Simulation summary

Y3ScS6 (R-3), at 600 K by r2SCAN → median mean free path of heat-carrying phonons 43 nm, median group speed of heat-conducting phonon modes 2.7 km/s, thermal-conductivity-weighted median phonon lifetime 12 ps
cubic Lu3KF10 (Fm-3m) by r²SCAN0 → volume 13 A^3/atom [experiment: Lu3KF10 (P63mc): volume 13.16 Å³/atom (293 K, diffraction)]
tetragonal In2NbHf5 (I4/mmm) by PET-OMAD-S (machine-learned potential) (remark: without LO-TO splitting) → highest optical phonon frequency at Γ 204 cm⁻¹
orthorhombic MoPO4 (Cmcm), temp. 300 K by r²SCAN+U → median mean free path of heat-carrying phonons 110 nm, median group speed of heat-conducting phonon modes 3.7 km/s, thermal-conductivity-weighted median phonon lifetime 23 ps
orthorhombic FeGeO (Amm2) by r2SCAN (remark: has imaginary modes) → most negative phonon frequency -69 cm⁻¹, largest phonon frequency in the Brillouin zone 504 cm⁻¹
orthorhombic InS(101) covered by hexagonal Zr(10-11) by r²SCAN+rVV10 → closest atomic contact across the interface 2.52 angstrom, interface dipole potential step ΔV -0.48 eV
tetragonal Rh2HfEu (P4/mmm) by r2SCAN → imaginary dielectric function ε_2 (interband only) at 0.5 eV 79, imaginary dielectric function ε_2 (interband only) at 0.75 eV 65, imaginary dielectric function ε_2 (interband only) at 1 eV 41, imaginary dielectric function ε_2 (interband only) at 1.25 eV 25, imaginary dielectric function ε_2 (interband only) at 1.5 eV 20, imaginary dielectric function ε_2 (interband only) at 2 eV 13
monoclinic Cr2GaKO8(001) (C2/m), half a layer of K termination above O by r2SCAN → filled surface-state position with respect to the VB maximum 0.15 eV, isotropic surface stress f (tensile positive) -0.2 N/m